Calculated properties

compound; symmetry; case; functional; remark; result; expt.
cubic Na8P4Ti; Fd-3m; -; DFT (r2SCAN); -; bulk modulus B0 30 GPa; -
tetragonal Ca3O8Ta2; I4_1/a; calculated at 600 K; DFT (r2SCAN); -; "median phonon MFP for thermal transport 8.3 nm; median speed of heat-carrying phonons 3.0 km/s; κ-weighted median phonon relaxation time 2.4 ps"; -
trigonal C2ScSn2Zr3; P3m1; -; PBEsol + spin-orbit coupling; -; "transition temperature Tc calculated with μ* set to 0.10 0.00 K; transition temperature Tc calculated with μ* set to 0.16 0.00 K"; -
cubic AsCu3S4; P-43m; -; SOGGA; -; calculated Eg 0.00 eV; AsCu3S4 (Pmn21): band gap = 1.24 eV
orthorhombic As3SSn4; Cmmm; neutral missing As atom (v_As) (site 2 of 2), supercell of 32 atoms; vdW-DF2; -; density of electronic states g(E) within roughly 0.4 eV on either side of the Fermi level 0.398 states/eV per atom; -
cubic CrMoV2; Fm-3m; (110) surface plane, 6.3 Å thick film; r2SCAN+rVV10; -; surface energy per unit area 3.37 J/m²; -
rhombohedral Mg2Se3TeZn2; R3m; -; PET-OMAD-S (machine-learned potential); -; "Hill shear modulus 15.70 GPa; Young's modulus E in the Hill approximation 42.61 GPa; elastic stiffness c11 77.21 GPa; elastic stiffness c12 38.68 GPa; elastic stiffness c13 33.37 GPa; elastic stiffness c33 80.16 GPa"; -
tetragonal Co3Cu; P4/mmm; -; hybrid DFT (HSE06); -; calculated Eg 0.00 eV; -
InSb2Se; Pm; -; hybrid DFT (HSE06); -; calculated SOC-corrected band gap 0.00 eV; -
orthorhombic Al3Ca4Zn; Pmm2; -; DFT (r2SCAN); -; E_form -0.25 eV atom⁻¹; -
Mg14FeBi; P-6m2; -; DFT (r2SCAN); -; density of states at the Fermi level with spin-orbit coupling 0.41 per eV per atom; -
triclinic MgO7S2; P-1; Li substituting for Mg (Li_Mg), Wyckoff position 1a at (0, 0, 0), chemical potentials most favourable to the defect; r2SCAN with HSE06 band edges; further charges may be stable; "E_f(q = 0, EF = E_VBM) 0.85 eV; E_f(q = -1, EF = E_VBM) 2.94 eV"; -
monoclinic As4HfNi3PdZr2; Pm; -; DFT (r2SCAN); -; "occupation n_4d per Pd atom 9.2; barycentre of the filled part of the Pd 4d band referenced to the Fermi energy -3.88 eV; occupation n_4s per As atom 1.5; barycentre of the filled part of the As 4s band referenced to the Fermi energy -12.16 eV; occupation n_4p per As atom 3.8; barycentre of the filled part of the As 4p band referenced to the Fermi energy -4.32 eV"; -
orthorhombic Hf2In3Zn3; Pmmm; -; DFT (r2SCAN); -; mean imaginary dielectric constant ε₂ due to interband transitions at wavelengths of 800 to 2500 nm 11; -
langasite-type Ge2La3O14SbZn3; -; (01-11) surface plane, La termination above 2 O, from the bulk band edges; DFT (r2SCAN); -; surface electron affinity (EA) 1.60 eV; -
triclinic F2Fe2Li3O8P2; P-1; -; r2SCAN+U; -; volume 10.4 Å³/atom; -
Na5UTe5; C2/m; -; r2SCAN+rVV10 shifted to the HSE06 gap; -; "calculated absorption onset relative to the band gap 0.09 eV; optical absorption edge at 10 μm⁻¹ (direct transitions only) 1.27 eV; direct-transition absorption coefficient α(589 nm) 20 per μm; limiting efficiency of a 0.5-micrometre-thick solar cell based on the direct absorption spectrum 30.2 %"; -
monoclinic AlAs2In2P; Cm; -; DFT (r2SCAN); -; lowest ω_opt(Γ) (< 0 if imaginary) 63.48 1/cm; -
TlNO2; P3121; (10-10) surface, 6.4 Å film; MACE-MPA-0 (machine-learned potential); -; surface energy per unit area 0.07 J/m²; -
orthorhombic B4O7Sr; Pmn2_1; conduction-band electrons; HSE06 + spin-orbit coupling; -; "thermopower at 600 K for a doping level of 1e+18 cm⁻³ -620 μV/K; thermopower at 600 K for a doping level of 1e+19 cm⁻³ -423 μV/K; thermopower at 600 K for a doping level of 1e+20 cm⁻³ -235 μV/K; thermopower at 600 K for a doping level of 1e+21 cm⁻³ -98 μV/K"; -
hexagonal In2Pd3; P6_3/mmc; -; DFT (r2SCAN); -; electronic density of states at the Fermi level N(EF) 0.26 per eV per atom; -
tetragonal AlLi2O4Tl; I-42m; -; DFT (r2SCAN); -; "electric field gradient Vzz at Al 0.043 ×10²¹ V/m²; electric field gradient asymmetry η at the aluminum nucleus 0.00; Al quadrupolar coupling constant CQ (absolute value) 0.153 MHz; highest pure quadrupole resonance frequency of aluminum 0.046 MHz; electric field gradient Vzz at O 8.61 ×10²¹ V/m²; electric field gradient asymmetry η at the oxygen nucleus 0.36"; -
hexagonal PbI2(0001) [4H polytype] covered by trigonal CaI2(0001); -; -; r2SCAN+rVV10 with HSE06 band edges; -; "valence band offset (CaI2 relative to PbI2) -0.453 eV; conduction band offset (CaI2 relative to PbI2) 1.63 eV"; -
monoclinic C12H8Eu2N4O14; C2/c; -; hybrid DFT (HSE06); -; calculated Eg 2.61 eV; -